First-principles data

| formula | symmetry | measured | theory | result |
|---|---|---|---|---|
| nickel iron fluoride NiFeF6 | P4/m | - | r2SCAN+U | D_calc 3.64 g/cc; Fermi-level density of states 0.163 per eV per atom |
| Na-In-Sn compound Na2InSn | Pmmm | - | r2SCAN+rVV10 | D_calc 4.58 g/cc; energy relative to competing phases 77 meV per atom; crystal binding energy relative to isolated atoms 2.28 eV/atom; Fermi-level density of states 0.38 per eV per atom |
| KNi4Be2As2 | P4/mmm | - | r2SCAN meta-GGA | shear modulus μ 44 GPa; Young's modulus E 110 GPa |
| Pd-Ag compound Pd2Ag7 | P-31m | - | r2SCAN+rVV10 | atomic volume 16.3 A^3/atom |
| silver tetraiodomercurate(II) | Pmn2_1 | Ag2HgI4 (I-4): band gap = 2.45 eV (nanostructure, diffuse reflectance) | r2SCAN meta-GGA | calculated band gap 1.68 eV |
| CaC6 | R-3m | - | r2SCAN+rVV10 | D_calc 2.59 g/cc; crystal binding energy relative to isolated atoms 7.00 eV/atom; Fermi-level density of states 0.199 per eV per atom |
| Li-In compound Li3In2 | R-3m | - | DFT (PBEsol) | B0 34 GPa |
| Mn3(CO3)2Br2 | P-3 | - | DFT (PBE) | D_calc 2.78 g/cc; energy relative to competing phases 104 meV per atom; crystal binding energy relative to isolated atoms 4.95 eV/atom |
| 6H-SiC | P63mc | hole mass = 1 m_e (6H) | DFT (PBE) | directional harmonic mean hole mass ⟨1/mh*⟩⁻¹ 0.640 m_0 |
| CdZn3S4 | P-43m | Cd0.25Zn0.75S (alloy, P63mc): band gap = 3.2 eV (film, optical absorption) | HSEsol | calculated band gap 2.87 eV |
| cesium aluminum titanium oxide CsAlTiO4 | R3m | - | r2SCAN meta-GGA | total magnetic moment per atom 0.00 μB per atom |
| ordered CaTe0.75S0.25 | Pm-3m | - | revPBE | directional harmonic mean hole mass ⟨1/mh*⟩⁻¹ 0.341 m_0 |